{"formula": "Ag2MgSnS4", "sg": "P-42m", "xc": "r2SCAN, of the electrons alone, at long wavelengths", "birefringence Δn": 0.134, "index of refraction (n)": 2.450}
{"formula": "Lu3TaO7", "sg": "C2221", "xc": "r2SCANh, of the electrons alone, at long wavelengths", "birefringence Δn": 0.048, "index of refraction (n)": 2.021}
{"formula": "6H-silicon carbide", "sg": "P63mc", "xc": "HSE06, of the electrons alone, at long wavelengths", "birefringence Δn": 0.032, "index of refraction (n)": 2.538, "experiment": "size of the birefringence 0.043 (6-layer polytype, at 589 nm, Thibault's sodium-light value), refractive index 2.67 (α, 6H)"}
{"formula": "K10Co4O9", "sg": "P1", "xc": "HSE06, on the structure from r2SCAN+U, of the electrons alone, at long wavelengths", "birefringence Δn": 0.068, "index of refraction (n)": 1.717}
{"formula": "chalcopyrite ZnSiSb2", "xc": "r2SCANh, of the electrons alone, at long wavelengths", "birefringence Δn": 0.031, "index of refraction (n)": 3.598}
{"formula": "LiAl2O4H", "sg": "R-3m", "xc": "r2SCAN, of the electrons alone, at long wavelengths", "birefringence Δn": 0.030, "index of refraction (n)": 1.698}
{"formula": "YAgTe2", "sg": "P-421m", "xc": "r2SCAN, of the electrons alone, at long wavelengths", "birefringence Δn": 0.142, "index of refraction (n)": 3.121}
{"formula": "cadmium diphosphide (CdP2)", "sg": "Pna21", "xc": "r2SCANh, of the electrons alone, at long wavelengths", "birefringence Δn": 0.126, "index of refraction (n)": 2.862, "experiment": "CdP2 (P43212): refractive index 3.422 (single crystal, at 632.8 nm, in the basal plane, 293 K)"}